Calculated properties

- GeSi$_7$ [I$\bar{4}$2m], (001) in-plane biaxial strain of +1%: HSE06 hybrid DFT theoretical lowest direct bandgap 1.116 eV
- HfZrTiSe6 [P312], at 2 GPa: HSE06+D3(BJ) (remark: doubtful: the gap is so narrow that the bands may be crossed or inverted) theoretical lowest direct bandgap 1.034 eV
- CS$_2$ [Cmce], at 1 GPa: HSE06+D3 theoretical lowest direct bandgap 3.862 eV
- MgBaOS [P6$_3$mc]: mTASK theoretical lowest direct bandgap 6.131 eV
- tetragonal WSrO$_4$, +3% uniaxial deformation along [110]: r2SCAN meta-GGA theoretical lowest direct bandgap 4.781 eV
- Al$_2$Ga$_3$P$_4$As [R3m], (0001) in-plane biaxial strain of +0.5%: HSE06 hybrid DFT theoretical lowest direct bandgap 2.354 eV
- Li$_2$GeS$_3$ [Cc]: M06-2X theoretical lowest direct bandgap 6.322 eV
- Si [C2/m], +1.2% biaxial strain in the (010) plane: evGW@r2SCAN theoretical lowest direct bandgap 1.472 eV [measured: unstrained Si (diamond, Fd-3m): smallest direct gap 3.45 eV (single crystal, onset of direct transitions)]
- 3C-SiC [F-43m], +1.5% biaxial strain in the (111) plane: GFN1-xTB (tight binding) theoretical lowest direct bandgap 3.726 eV [measured: unstrained SiC (cubic, F-43m): smallest direct gap 6.0 eV (300 K)]
- C$_{10}$H$_6$Al$_2$F$_4$N$_4$ [C2/m]: HISS theoretical lowest direct bandgap 5.318 eV, orientationally averaged effective hole mass (harmonic average) 3.256 m_e
- VTlBr$_6$ [F$\bar{4}$3m]: rSCAN theoretical lowest direct bandgap 0.376 eV
- Ca2In3GaTe8 [Pm], +1.2% biaxial strain in the (010) plane: evGW0@r2SCAN theoretical lowest direct bandgap 2.069 eV
- C3Se8 [P-1], at 1.5 GPa: HSE06+D3(BJ) theoretical lowest direct bandgap 1.975 eV
- KSnP [P3m1]: r2SCAN meta-GGA theoretical lowest direct bandgap 1.239 eV
- Al$_5$InAsSb$_5$ [P3m1], at 3 GPa: HSE06 hybrid DFT theoretical lowest direct bandgap 1.351 eV
- Ba$_3$OSe$_2$ [P$\bar{3}$m1]: HSE06 hybrid DFT theoretical lowest direct bandgap 2.985 eV
- CdMgSe$_2$ [P3m1]: GW (G₀W₀@PBE) theoretical lowest direct bandgap 2.420 eV
- ScAg3As2O8 [C2/m], +2.4% biaxial strain in the (100) plane, other dimensions held: HSE06 hybrid DFT theoretical lowest direct bandgap 2.921 eV, ΔE vs. the undeformed cell 7.662 meV/atom, average in-plane stress (tensile positive) 3.899 GPa
- InAgS$_2$ [Pmn2$_1$], (1 0 0) slab, 6.2 Å slab: r2SCAN meta-GGA theoretical lowest direct bandgap 1.613 eV [measured: bulk InAgS2 (chalcopyrite, I-42d): band gap 1.9 eV (direct, at unspecified low temperature, electroreflectance)]
- CdPbSSe [P3m1]: HSE06 hybrid DFT theoretical lowest direct bandgap 1.833 eV, orientationally averaged effective hole mass (harmonic average) 1.011 m_e
- C$_8$O$_4$Te$_2$ [Pca2$_1$]: revPBE0+SOC theoretical lowest direct bandgap 2.805 eV
- Al$_2$AsSb [P3m1], at 1 GPa: DFT-LDA theoretical lowest direct bandgap 0.282 eV
- PbBi$_2$CdO$_6$ [R3]: HSE06 hybrid DFT theoretical lowest direct bandgap 3.160 eV
- SnTe$_2$ [P$\bar{3}$m1], (0001) slab, 5.7 Å slab: HISS (remark: doubtful) theoretical lowest direct bandgap 0.832 eV
- Si$_3$GeSn$_2$ [P3m1], (0001) in-plane biaxial strain of -1.5%: r2SCAN meta-GGA theoretical lowest direct bandgap 0.241 eV
- CdI2-type SiS$_2$: HSE06+D3(BJ) theoretical lowest direct bandgap 2.881 eV
- Hg$_2$BeMgS$_4$ [I$\bar{4}$2m]: DFT (PBEsol) theoretical lowest direct bandgap 1.091 eV
- PAt$_3$ [R$\bar{3}$]: HSE06+D3(BJ) theoretical lowest direct bandgap 2.231 eV
- rock-salt MgSe [Fm-3m], -2.25% uniaxial strain along [111]: PBEsol+D3 theoretical lowest direct bandgap 2.511 eV [measured: unstrained MgSe (zinc blende, F-43m): band gap 4.05 eV (300 K)]
- CSe [Pnma], at 0.5 GPa: evGW0@PBEsol theoretical lowest direct bandgap 5.153 eV
- ZrGeO$_4$ [I4$_1$/a], [100]–[001] shear strain: +2.25%: HSE06 hybrid DFT theoretical lowest direct bandgap 5.979 eV, ΔE vs. the undeformed cell 1.346 meV/atom, shear stress 1.843 GPa
- C$_{18}$H$_{10}$Cl$_2$O$_2$S$_2$ [P$\bar{1}$]: DFT-LDA theoretical lowest direct bandgap 1.251 eV [measured: optical gap 2.08 eV (295 K, optical spectroscopy)]